Simulation summary

crystal	space group	system	functional	remark	result	experiment
ordered Sc2In0.5Al0.5	P-6m2	-	MACE-MPA-0 (machine-learned potential)	-	lowest optical phonon at the zone centre (negative if imaginary) 82.28 cm⁻¹	-
Rb2NaInF6	I4/m	-	r2SCAN	doubtful	lowest optical phonon at the zone centre (negative if imaginary) 44.81 cm⁻¹	-
CsNaCrCl6	P312	-	HSE06	doubtful: the run may have ended in a false, metastable or unconverged electronic or spin state	lowest optical phonon at the zone centre (negative if imaginary) -145.9 cm⁻¹	-
ordered In0.8Al0.2Sb0.6As0.4	Imm2	-	PBEsol	-	lowest optical phonon at the zone centre (negative if imaginary) 36.85 cm⁻¹	-
CaMnCr4Se8	F-43m	-	MACE-MPA-0 (machine-learned potential)	-	lowest optical phonon at the zone centre (negative if imaginary) 76.25 cm⁻¹	-
ordered AgGaS0.5Se1.5	C2	-	SevenNet-0 (machine-learned potential)	-	lowest optical phonon at the zone centre (negative if imaginary) 32.25 cm⁻¹	-
HfAuAl	P-6m2	-	PET-OMat-S (machine-learned potential)	-	lowest optical phonon at the zone centre (negative if imaginary) 76.55 cm⁻¹	-
GaAlNP	P3m1	fixed GaAlNAs cell	SevenNet-l3i5 (machine-learned potential)	-	lowest optical phonon at the zone centre (negative if imaginary) 67.45 cm⁻¹	-
YAlO3	Pnma	-	r2SCAN	-	lowest optical phonon at the zone centre (negative if imaginary) 130.3 cm⁻¹; mean electronic relative permittivity 3.845; long-wavelength refractive index (mean over directions) 1.961	electronic permittivity 3.625 (orthorhombic distorted perovskite (Pbnm), single crystal, along b, 300 K, spectroscopic ellipsometry), refractive index 1.938 (orthorhombic, single crystal, at 589 nm, birefringent)
In4N2PSb	P3m1	-1% equibiaxial strain in (0001)	GAM	-	lowest optical phonon at the zone centre (negative if imaginary) 30.96 cm⁻¹	-
Bi2Ir	Fm-3m	-	optB88-vdW	-	lowest optical phonon at the zone centre (negative if imaginary) 104.9 cm⁻¹	-
ScSbSe	P4/nmm	uniaxially strained by +1.5% along [001]	MACE-MPA-0 (machine-learned potential)	-	lowest optical phonon at the zone centre (negative if imaginary) 53.21 cm⁻¹	-
BaSr3Ni4Si4	I4mm	+0.75% biaxial strain in the (100) plane	PET-OMAD-S (machine-learned potential)	-	lowest optical phonon at the zone centre (negative if imaginary) 56.92 cm⁻¹	-
MgScSi2	P4/mmm	fixed MgScGe2 cell	HISS	-	lowest optical phonon at the zone centre (negative if imaginary) 135.0 cm⁻¹	-
MnNi3S4	P-43m	-0.75% equibiaxial strain in (110)	r2SCAN	-	lowest optical phonon at the zone centre (negative if imaginary) 124.8 cm⁻¹	-
CdZn2In2O6	R3m	+3% biaxial strain in the (11-20) plane, other dimensions held	SevenNet-0 (machine-learned potential)	-	lowest optical phonon at the zone centre (negative if imaginary) 44.54 cm⁻¹	-
1T-TaSe2	-	+2% uniaxial deformation along [1-100], cell otherwise fixed	HSE06+D3(BJ)	-	lowest optical phonon at the zone centre (negative if imaginary) 159.9 cm⁻¹	-
NbNiGe	P63mc	-	PBEsol	-	lowest optical phonon at the zone centre (negative if imaginary) 140.3 cm⁻¹; resistivity from phonons at 300 K (in the basal plane) 167.3 μΩ cm; resistivity from phonons at 300 K (along c) 24.27 μΩ cm; electron-phonon coupling constant λ 0.315; electrons' mean free path at 300 K 4.147 nm	-
BaSeBr	Immm	-4.5% uniaxial deformation along [010], cell otherwise fixed	PBEsol	-	lowest optical phonon at the zone centre (negative if imaginary) 35.60 cm⁻¹; mean electronic relative permittivity 4.306; long-wavelength refractive index (mean over directions) 2.075	-
Ti2HfZn3	P4/mmm	-	PBEsol	-	lowest optical phonon at the zone centre (negative if imaginary) 100.1 cm⁻¹	-
NiZn5	R32	-	r2SCAN	-	lowest optical phonon at the zone centre (negative if imaginary) 105.5 cm⁻¹	-
Na2AgAuSe2	P-6m2	-	MACE-MPA-0 (machine-learned potential)	-	lowest optical phonon at the zone centre (negative if imaginary) 26.98 cm⁻¹	-
Sc3AlO	Pm-3m	-	LDA	-	lowest optical phonon at the zone centre (negative if imaginary) 234.6 cm⁻¹	-
Hf2RuAu	Fm-3m	fixed Hf2RuCu cell	r2SCAN	-	lowest optical phonon at the zone centre (negative if imaginary) 90.99 cm⁻¹	-